## tetragonal Co-Ni-Sn compound CoNiSn2 [P4/mmm]
PET-OMat-S (machine-learned potential) results
G_VRH: 8.04 GPa
Young's modulus (Voigt–Reuss–Hill average): 23.51 GPa
elastic stiffness constant C11: 123.9 GPa
elastic stiffness constant C12: 90.90 GPa
elastic stiffness constant C13: 97.39 GPa
elastic stiffness constant C33: 124.5 GPa

## antifluorite Li2S [Fm-3m]
PBE results
G_VRH: 33.08 GPa
Young's modulus (Voigt–Reuss–Hill average): 78.09 GPa
elastic stiffness constant C11: 84.27 GPa
elastic stiffness constant C12: 18.93 GPa
elastic stiffness constant C44: 33.36 GPa
ν (Hill average): 0.180

## cubic cadmium mercury telluride CdHg3Te4 [P-43m]
PET-OMAD-S (machine-learned potential) results
G_VRH: 9.81 GPa
Young's modulus (Voigt–Reuss–Hill average): 27.10 GPa
highest Gamma-point phonon wavenumber of the calculated cell: 142.4 cm^-1
energy relative to the composition-weighted average of CdTe and HgTe in their F-43m forms: 2.741 meV/atom
ν (Hill average): 0.382
polycrystalline longitudinal sound velocity: 2.639 km s⁻¹

## TaW3N4 [Amm2]
PET-OMAD-S (machine-learned potential) results
G_VRH: 142.4 GPa
Young's modulus (Voigt–Reuss–Hill average): 376.5 GPa
ν (Hill average): 0.322
polycrystalline longitudinal sound velocity: 5.823 km s⁻¹
shear sound speed (polycrystalline): 2.987 km s⁻¹
ΘD (elastic): 458.5 K

## OsO2 [P42/mnm], at 2.5 GPa
PET-OMAD-S (machine-learned potential) results
G_VRH: 80.26 GPa
Young's modulus (Voigt–Reuss–Hill average): 221.0 GPa
elastic stiffness constant C11: 315.5 GPa
elastic stiffness constant C12: 293.4 GPa
elastic stiffness constant C13: 225.3 GPa
elastic stiffness constant C33: 636.9 GPa

## hexagonal diamond Si [P63/mmc]
PBE results
G_VRH: 61.78 GPa
Young's modulus (Voigt–Reuss–Hill average): 150.3 GPa
elastic stiffness constant C11: 181.2 GPa
elastic stiffness constant C12: 48.35 GPa
elastic stiffness constant C13: 32.76 GPa
observed: Si (Fd-3m): shear modulus 64.1 GPa; Si (diamond, Fd-3m): Young's modulus 160 GPa

## SrBeS4 [P21/c]
PET-MAD-S 1.6 (machine-learned potential) results
remark: doubtful: it relaxed to a cell whose proportions differ from the given one's by over 8%
G_VRH: 17.93 GPa
Young's modulus (Voigt–Reuss–Hill average): 45.41 GPa
ν (Hill average): 0.266
polycrystalline longitudinal sound velocity: 4.373 km s⁻¹
shear sound speed (polycrystalline): 2.469 km s⁻¹
ΘD (elastic): 295.6 K

## 2H-YCuO2
PBEsol results
G_VRH: 34.97 GPa
Young's modulus (Voigt–Reuss–Hill average): 96.11 GPa
elastic stiffness constant C11: 188.9 GPa
elastic stiffness constant C12: 68.45 GPa
elastic stiffness constant C13: 94.76 GPa

## γ-CuBr, at 2 GPa
PBEsol results
G_VRH: 11.45 GPa
Young's modulus (Voigt–Reuss–Hill average): 32.46 GPa
elastic stiffness constant C11: 73.32 GPa
elastic stiffness constant C12: 61.10 GPa
elastic stiffness constant C44: 17.42 GPa
observed: CuBr (F-43m) at ambient pressure: C11 43.5 GPa, C12 34.9 GPa, C44 14.7 GPa

## D022 TaNi3 [I4/mmm]
PET-OMat-S (machine-learned potential) results
G_VRH: 90.28 GPa
Young's modulus (Voigt–Reuss–Hill average): 238.8 GPa
elastic stiffness constant C11: 300.6 GPa
elastic stiffness constant C12: 201.8 GPa
elastic stiffness constant C13: 176.4 GPa
elastic stiffness constant C33: 310.8 GPa

## tetragonal Ag-Al compound AgAl [I4_1/amd]
PET-OMAD-S (machine-learned potential) results
G_VRH: 20.43 GPa
Young's modulus (Voigt–Reuss–Hill average): 57.35 GPa
elastic stiffness constant C11: 142.3 GPa
elastic stiffness constant C12: 89.22 GPa
elastic stiffness constant C13: 62.39 GPa
elastic stiffness constant C33: 177.3 GPa

## cubic Mo-Ni compound Mo3Ni [Pm-3m]
PET-OMat-S (machine-learned potential) results
G_VRH: 46.26 GPa
Young's modulus (Voigt–Reuss–Hill average): 129.6 GPa
elastic stiffness constant C11: 228.3 GPa
elastic stiffness constant C12: 214.0 GPa
elastic stiffness constant C44: 122.0 GPa
ν (Hill average): 0.401

## tetragonal scandium indium nitride ScInN2 [P-4m2]
MACE-MPA-0 (machine-learned potential) results
G_VRH: 41.77 GPa
Young's modulus (Voigt–Reuss–Hill average): 112.2 GPa
elastic stiffness constant C11: 201.7 GPa
elastic stiffness constant C12: 63.39 GPa
elastic stiffness constant C13: 96.20 GPa
elastic stiffness constant C33: 154.5 GPa

## 3R-AgInO2, +0.5% biaxial strain in the (0001) plane
PBEsol results
G_VRH: 31.57 GPa
Young's modulus (Voigt–Reuss–Hill average): 87.19 GPa
elastic stiffness constant C11: 168.6 GPa
elastic stiffness constant C12: 71.06 GPa
elastic stiffness constant C13: 88.70 GPa

## wurtzite AlN
PBEsol results
G_VRH: 119.2 GPa
Young's modulus (Voigt–Reuss–Hill average): 298.9 GPa
elastic stiffness constant C11: 379.9 GPa
elastic stiffness constant C12: 137.4 GPa
elastic stiffness constant C13: 107.3 GPa
observed: shear modulus 130.8 GPa, Young's modulus 345 GPa (298 K), C11 410 GPa (wurtzite, 300 K), C12 140 GPa, C13 99 GPa (wurtzite, 298 K)

## zincblende ZnSe
PBEsol results
G_VRH: 28.71 GPa
Young's modulus (Voigt–Reuss–Hill average): 75.19 GPa
energy difference ΔE with respect to the wurtzite phase: -4.43 meV/atom
ν (Hill average): 0.309
polycrystalline longitudinal sound velocity: 4.401 km s⁻¹
observed: shear modulus 29.1 GPa, Young's modulus 70.3 GPa (polycrystal, CVD), Poisson's ratio 0.28 (sphalerite, CVD material), longitudinal speed of sound 4.37 km/s

## ZrTaCu2 [P-6m2]
PET-OMAD-S (machine-learned potential) results
G_VRH: 16.82 GPa
Young's modulus (Voigt–Reuss–Hill average): 48.44 GPa
elastic stiffness constant C11: 144.4 GPa
elastic stiffness constant C12: 142.7 GPa
elastic stiffness constant C13: 98.63 GPa
elastic stiffness constant C33: 240.4 GPa

## L10 NiCu
PET-OMAD-S (machine-learned potential) results
G_VRH: 67.35 GPa
Young's modulus (Voigt–Reuss–Hill average): 180.7 GPa
elastic stiffness constant C11: 314.6 GPa
elastic stiffness constant C12: 92.98 GPa
elastic stiffness constant C13: 164.0 GPa
elastic stiffness constant C33: 237.6 GPa
observed: Cu0.5Ni0.5 (alloy, Fm-3m): Young's modulus 200 GPa (film, homogeneous annealed foil, (111) texture, in-plane, microtensile test)

## wurtzite ZnS [P63mc]
LDA+U results
G_VRH: 38.56 GPa
Young's modulus (Voigt–Reuss–Hill average): 100.8 GPa
elastic stiffness constant C11: 142.0 GPa
elastic stiffness constant C12: 65.90 GPa
elastic stiffness constant C13: 50.58 GPa
observed: shear modulus 33.3 GPa (single crystal), Young's modulus 87.3 GPa (single crystal), C11 131.2 GPa, C12 59 GPa (single crystal, ultrasonic), C13 50.9 GPa

## scheelite-type KTcO4
PBEsol results
G_VRH: 11.79 GPa
Young's modulus (Voigt–Reuss–Hill average): 30.08 GPa
elastic stiffness constant C11: 35.68 GPa
elastic stiffness constant C12: 16.25 GPa
elastic stiffness constant C13: 15.64 GPa

## layered LiRhO2, -1% biaxial strain in the (0001) plane
PBEsol results
G_VRH: 51.60 GPa
Young's modulus (Voigt–Reuss–Hill average): 137.5 GPa
elastic stiffness constant C11: 260.9 GPa
elastic stiffness constant C12: 129.3 GPa
elastic stiffness constant C13: 81.85 GPa

## tetragonal tin silicide Sn3Si5 [P-4m2]
PET-OMAD-S (machine-learned potential) results
G_VRH: 31.67 GPa
Young's modulus (Voigt–Reuss–Hill average): 81.48 GPa
elastic stiffness constant C11: 112.2 GPa
elastic stiffness constant C12: 29.73 GPa
elastic stiffness constant C13: 48.76 GPa
elastic stiffness constant C33: 92.93 GPa

## orthorhombic niobium oxide Nb2O5 [Pmmn]
PBEsol results
G_VRH: 54.30 GPa
Young's modulus (Voigt–Reuss–Hill average): 146.6 GPa
ν (Hill average): 0.350
polycrystalline longitudinal sound velocity: 7.208 km s⁻¹
shear sound speed (polycrystalline): 3.460 km s⁻¹
observed: Nb2O5 (P2/m): shear modulus 58.5 GPa (polycrystal, 295 K, sonic resonance), Poisson's ratio 0.32 (polycrystal, 295 K, sonic resonance); Nb2O5 (phase not stated): Young's modulus 180 GPa (298 K)

## tetragonal barium manganese cobalt arsenide BaMnCoAs2 [I-4m2]
SevenNet-l3i5 (machine-learned potential) results
G_VRH: 23.47 GPa
Young's modulus (Voigt–Reuss–Hill average): 60.68 GPa
elastic stiffness constant C11: 96.21 GPa
elastic stiffness constant C12: 23.50 GPa
elastic stiffness constant C13: 35.94 GPa
elastic stiffness constant C33: 61.12 GPa